First-principles data

BaSrRhGe (R3m)
functional: PBEsol+DMFT
electronic specific heat coefficient: 14.280 mJ/(mol K²)

amorphous Ge35Te35Se30
functional: r²SCAN+rVV10
remark: a learned potential made the glass
vibrational contribution to the entropy at room temperature: 5.23 k_B per atom
zero-point energy (ZPE): 23.9 meV per atom

RbAgHgCl₅ (C2/c)
functional: r²SCAN+rVV10
energy above the ground-state hull: 65 meV per atom
cohesive energy Ec: 2.52 eV per atom
total density of states (TDOS) at EF: 0.07 per eV per atom
bare Sommerfeld coefficient: 1.44 mJ/(mol K²)
calculated density: 4.19 g/cm3
DFT+SOC formation energy: -1.105 eV per atom

TiAgIn(001) (C2/m), 9.6 Å film
functional: PBEsol+DMFT
remark: doubtful: a label or description may not fit the structure that was computed
electronic specific heat coefficient: 20.688 mJ/(mol K²)

clinoenstatite-type MgGeO₃
functional: DFT-r2SCAN
volume V at room temperature: 11.01 Å3/atom
density at room temperature: 4.37 g/cm3
bulk modulus without zero-point or thermal effects: 124 GPa
bulk modulus B at 0 K: 119 GPa
bulk modulus B at room temperature: 116 GPa
isobaric heat capacity at room temperature: 90.0 J/(mol K)
lab value: volume = 10.88 Å³/atom (293 K, diffraction), bulk modulus = 127 GPa (high-clinoenstatite, powder, 298 K, Birch-Murnaghan fit with K' fixed at 4, high-pressure XRD); MgGeO3 (ilmenite, R-3): density = 4.97 g/cm³

BaMgPdGa2 (Imm2)
functional: DFT-r2SCAN
energy above the ground-state hull: 91 meV per atom
cohesive energy Ec: 3.25 eV per atom
total density of states (TDOS) at EF: 0.41 per eV per atom
bare Sommerfeld coefficient: 4.80 mJ/(mol K²)
calculated density: 5.92 g/cm3

Gd₄Cu₂O (I4/mmm)
functional: DFT-r2SCAN
energy above the ground-state hull: 87 meV per atom
cohesive energy Ec: 4.72 eV per atom
total density of states (TDOS) at EF: 0.85 per eV per atom
bare Sommerfeld coefficient: 14.14 mJ/(mol K²)
calculated density: 8.26 g/cm3

Zn3GaCr8S16 (R3m)
functional: DFT-r2SCAN
energy above the ground-state hull: 8 meV per atom
cohesive energy Ec: 3.98 eV per atom
total density of states (TDOS) at EF: 0.24 per eV per atom
bare Sommerfeld coefficient: 15.7 mJ/(mol K²)
calculated density: 3.96 g/cm3

Dy₃Tl₅ (Cmcm)
functional: DFT-r2SCAN
remark: 4f levels left out
energy above the ground-state hull: 0.0 meV per atom
total density of states (TDOS) at EF: 0.48 per eV per atom
bare Sommerfeld coefficient: 8.96 mJ/(mol K²)
calculated density: 11.88 g/cm3
DFT+SOC formation energy: -0.452 eV per atom

Bi2O3 (Fd-3m)
functional: r²SCAN+rVV10, harmonic
r2SCAN ratio of the top to the bottom of the first phonon gap (1 if gapless): 1.15
zero-point energy (ZPE) calculated with r2SCAN: 50.1 meV per atom
vibrational entropy S_vib at 298 K (r2SCAN): 143.0 J/(mol K)
lab value: Bi2O3 (P21/c): standard entropy = 151.5 J/(mol K) (298.15 K)

MgTiCu₂Ga₂ (P-3m1)
functional: PBEsol+DMFT
electronic specific heat coefficient: 5.394 mJ/(mol K²)

IrRh₃In₄ (Im-3m)
functional: PBEsol+DMFT
electronic specific heat coefficient: 9.736 mJ/(mol K²)